First-principles data

compound  space group  system  functional  remark  result  measured
orthorhombic Zr<sub>5</sub>Ge<sub>2</sub>Si<sub>2</sub>  Cmce, No. 64  -  DFT-r2SCAN  -  unscreened Drude ħω_p 2.64 eV; unscreened plasma energy (minimum over polarisation directions) 2.33 eV; energy of the lowest plasmon mode 17.43 eV; solar energy absorption of an opaque layer 48 %; visible light transmittance of a 10 nm film 28 %; spectral width of the hyperbolic regime 0.00 eV  -
rhombohedral Sc<sub>4</sub>Ni<sub>2</sub>RuIn  R-3m, No. 166  -  DFT-r2SCAN  -  mean Bader charge on scandium atoms 1.48 e; mean Bader charge on nickel atoms -1.30 e; mean Bader charge on ruthenium atoms -2.03 e; mean Bader charge on indium atoms -1.28 e  -
L12 FeCu<sub>3</sub>  -  -  SevenNet-0 (machine-learned potential)  not the ground state  ΔH<sub>f</sub> 0.17 eV per atom  -
cubic LaCu<sub>3</sub>Fe<sub>4</sub>O<sub>12</sub>  Im-3, No. 204  -  DFT-HSE06  -  ε<sub>∞</sub> 7.54; optical refractive index 2.75; refractive index anisotropy (Δn) 0.000; normal-incidence reflectivity from ε<sub>∞</sub> 0.217; optical polarizability 33.5 Å³ per formula unit  -
stannite-type Ag<sub>2</sub>FeSnS<sub>4</sub> (001) surface  -  terminated by a half layer of Ag over 2 S, pattern: 2 of 2 that end so  DFT-r2SCAN  -  surface energy γ 0.38 J/m²  -
orthorhombic LiV<sub>2</sub>N<sub>3</sub>  Cmcm, No. 63  v<sub>N</sub><sup>0</sup>, nitrogen-rich environment  DFT-r2SCAN  -  formation energy E<sub>f</sub> 2.06 eV  -
monoclinic V<sub>2</sub>Te<sub>3</sub>Se  Pm, No. 6  -  r2SCAN+rVV10  -  3d orbital population per V atom (occupied states) 3.9; E<sub>F</sub>-referenced center of mass of the occupied V 3d partial DOS -1.90 eV; 5s orbital population per Te atom (occupied states) 1.9; E<sub>F</sub>-referenced center of mass of the occupied Te 5s partial DOS -11.16 eV; 5p orbital population per Te atom (occupied states) 4.3; E<sub>F</sub>-referenced center of mass of the occupied Te 5p partial DOS -2.80 eV  -
MAX-phase Ti<sub>2</sub>GaN  -  +0.75% uniaxial deformation along [0001]  r2SCAN+D3(BJ)  -  calculated VBM–CBM gap 0.00 eV  -
tetragonal PrSF  P4/nmm, No. 129  -  DFT-PBEsol  -  ΔH<sub>f</sub> -2.98 eV per atom  -
tetragonal Rb<sub>2</sub>BaPt<sub>2</sub>(CN)<sub>8</sub>  P4/mmm, No. 123  -  DFT-r2SCAN  -  single-axis rms displacement u<sub>rms</sub> (Rb, 0 K) 0.061 Å; single-axis rms displacement u<sub>rms</sub> (Ba, 0 K) 0.042 Å; single-axis rms displacement u<sub>rms</sub> (Pt, 0 K) 0.040 Å; single-axis rms displacement u<sub>rms</sub> (C, 0 K) 0.068 Å; single-axis rms displacement u<sub>rms</sub> (N, 0 K) 0.085 Å  -
WO<sub>3</sub>(001) [P4/nmm]/AgYTe<sub>2</sub>(001) [P-42<sub>1</sub>m] junction  -  -  r2SCAN+rVV10  -  work of separation W<sub>sep</sub> 0.90 J/m²; d<sub>min</sub> (film–substrate) 2.37 Å; potential step due to the interface dipole 1.91 eV  -
tetragonal SrBiS<sub>2</sub>F  P4/nmm, No. 129  -  r2SCAN + spin-orbit coupling  The undoped crystal's own electrons and holes change the coefficient by 10 μV/K or more up to 10¹⁸ per cm³ at 600 K and up to 10¹⁹ at 900 K, and the second set's often at heavier doping and lower temperature too. Those values, of which some even have their sign reversed, hang on the gap, and on giving electrons and holes the same relaxation time. r2SCAN usually makes a gap too narrow. HSE06 gives these bands a gap of 0.70 eV  intrinsic S at T = 300 K (DOS scattering model) -427 μV/K; intrinsic S at T = 600 K (DOS scattering model) -252 μV/K; intrinsic S at T = 900 K (DOS scattering model) -199 μV/K  -
triclinic C<sub>4</sub>H<sub>6</sub>ClLiO<sub>6</sub>  P-1, No. 2  -  r2SCAN+rVV10  -  energy above the convex hull 595 meV/atom; atomisation energy per atom 4.14 eV per atom; crystallographic density D<sub>x</sub> 1.81 g/cm³  -
orthorhombic MgScRhO<sub>4</sub>  Imma, No. 74  -  DFT-r2SCAN  -  mean onsite force constant of the magnesium atoms 183 N/m; mean onsite force constant of the scandium atoms 256 N/m; mean onsite force constant of the rhodium atoms 462 N/m; mean onsite force constant of the oxygen atoms 220 N/m  -
cubic Gd<sub>2</sub>O<sub>3</sub>  Ia-3, No. 206  site: Gd1  an estimate of Ce³⁺'s light (PBEsol ΔSCF and a learned potential's force constants)  -  estimated Ce³⁺ Stokes shift 0.36 eV; predicted full width at half maximum of each of the two Ce³⁺ emission sub-bands at 300 K 255 meV  -
monoclinic AgCu<sub>2</sub>TeS  P2<sub>1</sub>/m, No. 11  -  DFT-r2SCAN  -  4d-projected local density of states at the Fermi level per eV per silver atom 0.13; 3d-projected local density of states at the Fermi level per eV per copper atom 0.34; 5s-projected local density of states at the Fermi level per eV per tellurium atom 0.011; 5p-projected local density of states at the Fermi level per eV per tellurium atom 0.94; 3p-projected local density of states at the Fermi level per eV per sulfur atom 0.57  -
tetragonal SrMgCr<sub>2</sub>O<sub>8</sub>  I-4m2, No. 119  -  HSE06+BSE  -  lowest direct exciton binding energy 2.349 eV; photon energy of the first optically allowed exciton resonance 2.157 eV  -
trigonal Bi<sub>2</sub>MgO<sub>6</sub>  P321, No. 150  temperature: 300, grain: 50  Boltzmann equation in PET-MAD, on a structure that the potential relaxed and DFT didn't  -  mean phonon thermal conductivity κ<sub>ph</sub> at 300 K and 50 nm grain size from the Boltzmann transport equation with a machine-learned interatomic potential 2.09 W/mK  -
V3GaC2  P63/mmc  -  DFT-r2SCAN  -  reflectivity at 450 nm 48 %; reflectivity at 550 nm 48 %; reflectivity at 633 nm 49 %; reflectivity at 650 nm 52 %  -
hexagonal SrCu<sub>2</sub>Ag<sub>3</sub>  P6/mmm, No. 191  -  DFT-r2SCAN  -  ΔH<sub>f</sub> -0.08 eV per atom  -
hP16-WB<sub>3</sub> (0001) surface  -  terminated by a half layer of W over 3 B  DFT-r2SCAN  -  outward shift δz of outer W atoms with respect to mid-slab -0.25 Å  -
PdSeBr3  C2/c  -  r2SCAN+rVV10  -  calculated minimum direct energy gap 1.09 eV  -
monoclinic BaSiSe<sub>3</sub>  C2/m, No. 12  -  r2SCAN+rVV10  -  bulk modulus K 32 GPa  -
moganite (SiO<sub>2</sub>)  -  -  DFT-r2SCAN  -  frequency of the highest phonon mode 1254 cm-1; ω<sub>LO</sub>,max at Γ 1254 cm-1; ⟨ω<sub>ph</sub>⟩ 567 cm-1; Debye temperature from the mean phonon frequency 1088 K; largest gap in the phonon spectrum 224 cm-1; zero-point vibrational energy 105.5 meV/atom  SiO2 (α-quartz, P3121): Debye temperature = 570 K (298 K, from elastic constants)
orthorhombic TiNiIrPt  Pmmm, No. 47  -  DFT-r2SCAN  -  volume dependence of the magnetic moment, ∂ln m/∂ln V 1.97; bulk modulus (K) 257 GPa  -
monoclinic Pb<sub>6</sub>SeTe<sub>5</sub>  C2/m, No. 12  -  DFT-HSE06  doubtful  hole effective mass (harmonic mean over directions) 0.127 m₀  -
Pm-3m TbZn(110) on Pm-3m LaCd(110), fit 2  -  -  r2SCAN+rVV10  -  work of separation W<sub>sep</sub> 1.89 J/m²; d<sub>min</sub> (film–substrate) 3.00 Å; work function of the film minus that of the substrate 0.366 eV  -
Zr2Se  Pnnm  at 300 K  DFT-r2SCAN  -  median mean free path of heat carriers 28 nm; median heat-carrier speed 2.4 km s⁻¹; median relaxation time of heat-carrying phonons 12 ps  -
tetragonal Li<sub>7</sub>O<sub>2</sub>I<sub>3</sub>  I4/mmm, No. 139  -  HSE06+BSE  -  lowest direct exciton binding energy 0.412 eV; photon energy of the first optically allowed exciton resonance 5.023 eV; refractive index at 589 nm including excitonic effects 2.218  -
tetragonal Sc<sub>2</sub>MgCrC  P4/mmm, No. 123  -  DFT-r2SCAN  -  on-site magnetic moment m_Sc -0.09 Bohr magnetons; on-site magnetic moment m_Mg -0.13 Bohr magnetons; on-site magnetic moment m_Cr 2.23 Bohr magnetons; on-site magnetic moment m_C -0.21 Bohr magnetons  -
tetragonal K<sub>2</sub>IF  P4/nmm, No. 129  -  DFT-HSE06  -  calculated VBM–CBM gap 5.43 eV  -
monoclinic Zr<sub>4</sub>Ir<sub>3</sub>Pd  Pm, No. 6  -  DFT-r2SCAN  -  bulk modulus K 168 GPa  -